Ionization energy
- Lu: 5.43 eV
- Ar: 15.76 eV
- Br: 11.81 eV
- Na: 5.14 eV
- Ta: 7.55 eV
- Zn: 9.39 eV